DFT results

When LaZn9Al2 in I4_1/amd, No. 141 is calculated with DFT (r2SCAN), the Drude plasma frequency is 3.74 eV, the vF,rms is 6.39 ×10⁵ m/s, the product of electrical resistivity ρ and carrier mean free path λ is 23.8 ×10⁻¹⁶ Ω m², the lowest Drude plasma frequency is 3.40 eV, the maximum Drude plasma frequency is 4.35 eV and the product of resistivity and electron mean free path along the most favourable axis is 18.1 ×10⁻¹⁶ Ω m².

When CoRu2Ga3 in P4/mmm, No. 123 is calculated with DFT (r2SCAN), the Drude plasma frequency is 4.62 eV, the vF,rms is 4.08 ×10⁵ m/s, the product of electrical resistivity ρ and carrier mean free path λ is 11.1 ×10⁻¹⁶ Ω m², the lowest Drude plasma frequency is 3.70 eV, the maximum Drude plasma frequency is 5.01 eV and the product of resistivity and electron mean free path along the most favourable axis is 9.51 ×10⁻¹⁶ Ω m².

We ran DFT (r2SCAN) on TiNbB4 in Immm, No. 71 and found that its Drude plasma frequency is 6.69 eV, its vF,rms is 8.10 ×10⁵ m/s, its product of electrical resistivity ρ and carrier mean free path λ is 9.14 ×10⁻¹⁶ Ω m², its lowest Drude plasma frequency is 6.44 eV, its maximum Drude plasma frequency is 6.84 eV and its product of resistivity and electron mean free path along the most favourable axis is 8.94 ×10⁻¹⁶ Ω m².

When Nb2Cr4Ga3C3 in C2/c, No. 15 is calculated with DFT (r2SCAN), the Drude plasma frequency is 1.91 eV, the vF,rms is 1.64 ×10⁵ m/s, the product of electrical resistivity ρ and carrier mean free path λ is 23.8 ×10⁻¹⁶ Ω m², the lowest Drude plasma frequency is 1.33 eV, the maximum Drude plasma frequency is 2.17 eV and the product of resistivity and electron mean free path along the most favourable axis is 19.0 ×10⁻¹⁶ Ω m².

When VCr2Ir3 in Cmmm, No. 65 is calculated with DFT (r2SCAN), the Drude plasma frequency is 4.79 eV, the vF,rms is 4.43 ×10⁵ m/s, the product of electrical resistivity ρ and carrier mean free path λ is 10.2 ×10⁻¹⁶ Ω m², the lowest Drude plasma frequency is 3.73 eV, the maximum Drude plasma frequency is 5.33 eV and the product of resistivity and electron mean free path along the most favourable axis is 8.01 ×10⁻¹⁶ Ω m².

When Y7Rh2Te2 in Imm2, No. 44 is calculated with DFT (r2SCAN), the Drude plasma frequency is 1.28 eV, the vF,rms is 1.66 ×10⁵ m/s, the product of electrical resistivity ρ and carrier mean free path λ is 54.8 ×10⁻¹⁶ Ω m², the lowest Drude plasma frequency is 0.82 eV, the maximum Drude plasma frequency is 1.84 eV and the product of resistivity and electron mean free path along the most favourable axis is 29.7 ×10⁻¹⁶ Ω m².

We ran DFT (r2SCAN) on Ta3C2 in R-3c and found that its Drude plasma frequency is 3.92 eV, its vF,rms is 3.82 ×10⁵ m/s, its product of electrical resistivity ρ and carrier mean free path λ is 13.2 ×10⁻¹⁶ Ω m², its lowest Drude plasma frequency is 3.32 eV, its maximum Drude plasma frequency is 4.90 eV and its product of resistivity and electron mean free path along the most favourable axis is 8.66 ×10⁻¹⁶ Ω m².

When Sc4Mg3Ni in P4/mmm, No. 123 is calculated with DFT (r2SCAN), the Drude plasma frequency is 3.83 eV, the vF,rms is 4.00 ×10⁵ m/s, the product of electrical resistivity ρ and carrier mean free path λ is 14.4 ×10⁻¹⁶ Ω m², the lowest Drude plasma frequency is 2.55 eV, the maximum Drude plasma frequency is 4.33 eV and the product of resistivity and electron mean free path along the most favourable axis is 12.0 ×10⁻¹⁶ Ω m².

We ran DFT (r2SCAN) on HfPt2Zn in I4/mmm and found that its Drude plasma frequency is 1.91 eV, its vF,rms is 5.60 ×10⁵ m/s, its product of electrical resistivity ρ and carrier mean free path λ is 79.4 ×10⁻¹⁶ Ω m², its lowest Drude plasma frequency is 1.86 eV, its maximum Drude plasma frequency is 2.01 eV and its product of resistivity and electron mean free path along the most favourable axis is 70.4 ×10⁻¹⁶ Ω m².

We ran DFT (r2SCAN) on LaIrAsF in P4/nmm, No. 129 and found that its Drude plasma frequency is 1.10 eV, its vF,rms is 2.44 ×10⁵ m/s, its product of electrical resistivity ρ and carrier mean free path λ is 105 ×10⁻¹⁶ Ω m², its lowest Drude plasma frequency is 0.88 eV, its maximum Drude plasma frequency is 1.20 eV and its product of resistivity and electron mean free path along the most favourable axis is 86.1 ×10⁻¹⁶ Ω m².

We ran DFT (r2SCAN) on CrZn12 in I4/mmm and found that its Drude plasma frequency is 5.53 eV, its vF,rms is 8.98 ×10⁵ m/s, its product of electrical resistivity ρ and carrier mean free path λ is 15.4 ×10⁻¹⁶ Ω m², its lowest Drude plasma frequency is 5.02 eV, its maximum Drude plasma frequency is 6.44 eV and its product of resistivity and electron mean free path along the most favourable axis is 12.1 ×10⁻¹⁶ Ω m².

When MgMo2Si2 in P4/mbm is calculated with DFT (r2SCAN), the Drude plasma frequency is 1.50 eV, the vF,rms is 3.05 ×10⁵ m/s, the product of electrical resistivity ρ and carrier mean free path λ is 72.8 ×10⁻¹⁶ Ω m², the lowest Drude plasma frequency is 1.13 eV, the maximum Drude plasma frequency is 2.04 eV and the product of resistivity and electron mean free path along the most favourable axis is 42.2 ×10⁻¹⁶ Ω m².

We ran DFT (r2SCAN) on HfMo2Mn9 in Cm and found that its Drude plasma frequency is 1.71 eV, its vF,rms is 1.47 ×10⁵ m/s, its product of electrical resistivity ρ and carrier mean free path λ is 27.2 ×10⁻¹⁶ Ω m², its lowest Drude plasma frequency is 1.32 eV, its maximum Drude plasma frequency is 2.01 eV and its product of resistivity and electron mean free path along the most favourable axis is 20.5 ×10⁻¹⁶ Ω m².

When MnSnS2 in R-3m is calculated with DFT (r2SCAN), the Drude plasma frequency is 4.95 eV, the vF,rms is 6.67 ×10⁵ m/s, the product of electrical resistivity ρ and carrier mean free path λ is 15.1 ×10⁻¹⁶ Ω m², the lowest Drude plasma frequency is 3.75 eV, the maximum Drude plasma frequency is 5.45 eV and the product of resistivity and electron mean free path along the most favourable axis is 13.5 ×10⁻¹⁶ Ω m².

When Sc4SbSe2 in Cmcm, No. 63 is calculated with DFT (r2SCAN), the Drude plasma frequency is 2.08 eV, the vF,rms is 2.41 ×10⁵ m/s, the product of electrical resistivity ρ and carrier mean free path λ is 29.8 ×10⁻¹⁶ Ω m², the lowest Drude plasma frequency is 1.81 eV, the maximum Drude plasma frequency is 2.28 eV and the product of resistivity and electron mean free path along the most favourable axis is 24.5 ×10⁻¹⁶ Ω m².

When ZrRhZn in P-62m, No. 189 is calculated with DFT (r2SCAN), the Drude plasma frequency is 3.14 eV, the vF,rms is 3.05 ×10⁵ m/s, the product of electrical resistivity ρ and carrier mean free path λ is 16.2 ×10⁻¹⁶ Ω m², the lowest Drude plasma frequency is 2.81 eV, the maximum Drude plasma frequency is 3.71 eV and the product of resistivity and electron mean free path along the most favourable axis is 12.6 ×10⁻¹⁶ Ω m².

When Fe2HfSb in P6_3/mmc, No. 194 is calculated with DFT (r2SCAN), the Drude plasma frequency is 2.57 eV, the vF,rms is 2.76 ×10⁵ m/s, the product of electrical resistivity ρ and carrier mean free path λ is 22.0 ×10⁻¹⁶ Ω m², the lowest Drude plasma frequency is 1.55 eV, the maximum Drude plasma frequency is 2.96 eV and the product of resistivity and electron mean free path along the most favourable axis is 17.1 ×10⁻¹⁶ Ω m².

When V4GaSiC2 in P-6m2 is calculated with DFT (r2SCAN), the Drude plasma frequency is 3.68 eV, the vF,rms is 3.87 ×10⁵ m/s, the product of electrical resistivity ρ and carrier mean free path λ is 15.0 ×10⁻¹⁶ Ω m², the lowest Drude plasma frequency is 1.67 eV, the maximum Drude plasma frequency is 4.36 eV and the product of resistivity and electron mean free path along the most favourable axis is 11.0 ×10⁻¹⁶ Ω m².

We ran DFT (r2SCAN) on SrPdAl9 in P6_3/mmc, No. 194 and found that its Drude plasma frequency is 4.22 eV, its vF,rms is 6.92 ×10⁵ m/s, its product of electrical resistivity ρ and carrier mean free path λ is 19.9 ×10⁻¹⁶ Ω m², its lowest Drude plasma frequency is 3.89 eV, its maximum Drude plasma frequency is 4.37 eV and its product of resistivity and electron mean free path along the most favourable axis is 18.4 ×10⁻¹⁶ Ω m².

When ThRh2Ge2 in I4/mmm, No. 139 is calculated with DFT (r2SCAN), the Drude plasma frequency is 3.75 eV, the vF,rms is 3.83 ×10⁵ m/s, the product of electrical resistivity ρ and carrier mean free path λ is 14.8 ×10⁻¹⁶ Ω m², the lowest Drude plasma frequency is 3.25 eV, the maximum Drude plasma frequency is 4.59 eV and the product of resistivity and electron mean free path along the most favourable axis is 11.1 ×10⁻¹⁶ Ω m².

We ran DFT (r2SCAN) on Hf2Ga2Al in C2/m, No. 12 and found that its Drude plasma frequency is 3.44 eV, its vF,rms is 4.45 ×10⁵ m/s, its product of electrical resistivity ρ and carrier mean free path λ is 19.6 ×10⁻¹⁶ Ω m², its lowest Drude plasma frequency is 2.70 eV, its maximum Drude plasma frequency is 4.23 eV and its product of resistivity and electron mean free path along the most favourable axis is 13.5 ×10⁻¹⁶ Ω m².

When PtSi in P63/mmc is calculated with DFT (r2SCAN), the Drude plasma frequency is 7.55 eV, the vF,rms is 10.6 ×10⁵ m/s, the product of electrical resistivity ρ and carrier mean free path λ is 9.32 ×10⁻¹⁶ Ω m², the lowest Drude plasma frequency is 6.24 eV, the maximum Drude plasma frequency is 8.13 eV and the product of resistivity and electron mean free path along the most favourable axis is 8.07 ×10⁻¹⁶ Ω m². As measured, PtSi (Pnma) has a plasma energy of 3.69 eV (film, IR ellipsometry).

We ran DFT (r2SCAN) on HfAgAu6 in C2/m, No. 12 and found that its Drude plasma frequency is 4.79 eV, its vF,rms is 6.54 ×10⁵ m/s, its product of electrical resistivity ρ and carrier mean free path λ is 15.1 ×10⁻¹⁶ Ω m², its lowest Drude plasma frequency is 4.42 eV, its maximum Drude plasma frequency is 5.13 eV and its product of resistivity and electron mean free path along the most favourable axis is 13.9 ×10⁻¹⁶ Ω m².

We ran DFT (r2SCAN) on TlV2O6 in C2/m, No. 12 and found that its Drude plasma frequency is 1.04 eV, its vF,rms is 1.30 ×10⁵ m/s, its product of electrical resistivity ρ and carrier mean free path λ is 60.2 ×10⁻¹⁶ Ω m², its lowest Drude plasma frequency is 0.44 eV, its maximum Drude plasma frequency is 1.58 eV and its product of resistivity and electron mean free path along the most favourable axis is 26.5 ×10⁻¹⁶ Ω m².

We ran DFT (r2SCAN) on Sc5Cu2Te in I4/mcm, No. 140 and found that its Drude plasma frequency is 1.52 eV, its vF,rms is 2.28 ×10⁵ m/s, its product of electrical resistivity ρ and carrier mean free path λ is 52.8 ×10⁻¹⁶ Ω m², its lowest Drude plasma frequency is 1.02 eV, its maximum Drude plasma frequency is 2.21 eV and its product of resistivity and electron mean free path along the most favourable axis is 27.2 ×10⁻¹⁶ Ω m².

We ran DFT (r2SCAN) on BaRhZn3 in Pm-3m, No. 221 and found that its Drude plasma frequency is 4.41 eV, its vF,rms is 5.76 ×10⁵ m/s and its product of electrical resistivity ρ and carrier mean free path λ is 16.3 ×10⁻¹⁶ Ω m².

When ZrAgZn10 in Pmmm, No. 47 is calculated with DFT (r2SCAN), the Drude plasma frequency is 4.12 eV, the vF,rms is 6.37 ×10⁵ m/s, the product of electrical resistivity ρ and carrier mean free path λ is 20.5 ×10⁻¹⁶ Ω m², the lowest Drude plasma frequency is 3.60 eV, the maximum Drude plasma frequency is 4.98 eV and the product of resistivity and electron mean free path along the most favourable axis is 15.6 ×10⁻¹⁶ Ω m².

When Sc5RhAu4 in P4/mmm is calculated with DFT (r2SCAN), the Drude plasma frequency is 5.32 eV, the vF,rms is 5.84 ×10⁵ m/s, the product of electrical resistivity ρ and carrier mean free path λ is 10.5 ×10⁻¹⁶ Ω m², the lowest Drude plasma frequency is 4.68 eV, the maximum Drude plasma frequency is 5.62 eV and the product of resistivity and electron mean free path along the most favourable axis is 9.53 ×10⁻¹⁶ Ω m².

When C15 TiCo2 is calculated with DFT (r2SCAN), the Drude plasma frequency is 3.20 eV, the vF,rms is 2.66 ×10⁵ m/s, the product of electrical resistivity ρ and carrier mean free path λ is 14.4 ×10⁻¹⁶ Ω m² and the current spin polarisation P is 50 %.

We ran DFT (r2SCAN) on ordered Mg2.75Zn2.25Ag in Cmmm, No. 65 and found that its Drude plasma frequency is 5.97 eV, its vF,rms is 9.13 ×10⁵ m/s, its product of electrical resistivity ρ and carrier mean free path λ is 13.5 ×10⁻¹⁶ Ω m², its lowest Drude plasma frequency is 5.49 eV, its maximum Drude plasma frequency is 6.47 eV and its product of resistivity and electron mean free path along the most favourable axis is 11.9 ×10⁻¹⁶ Ω m².

When Zr2TiRh2In3 in Amm2 is calculated with DFT (r2SCAN), the Drude plasma frequency is 3.17 eV, the vF,rms is 4.27 ×10⁵ m/s, the product of electrical resistivity ρ and carrier mean free path λ is 22.0 ×10⁻¹⁶ Ω m², the lowest Drude plasma frequency is 2.16 eV, the maximum Drude plasma frequency is 4.51 eV and the product of resistivity and electron mean free path along the most favourable axis is 11.8 ×10⁻¹⁶ Ω m².

We ran DFT (r2SCAN) on Zr5SiSb2 in I4/mcm, No. 140 and found that its Drude plasma frequency is 2.86 eV, its vF,rms is 3.37 ×10⁵ m/s, its product of electrical resistivity ρ and carrier mean free path λ is 22.3 ×10⁻¹⁶ Ω m², its lowest Drude plasma frequency is 2.26 eV, its maximum Drude plasma frequency is 3.78 eV and its product of resistivity and electron mean free path along the most favourable axis is 14.2 ×10⁻¹⁶ Ω m².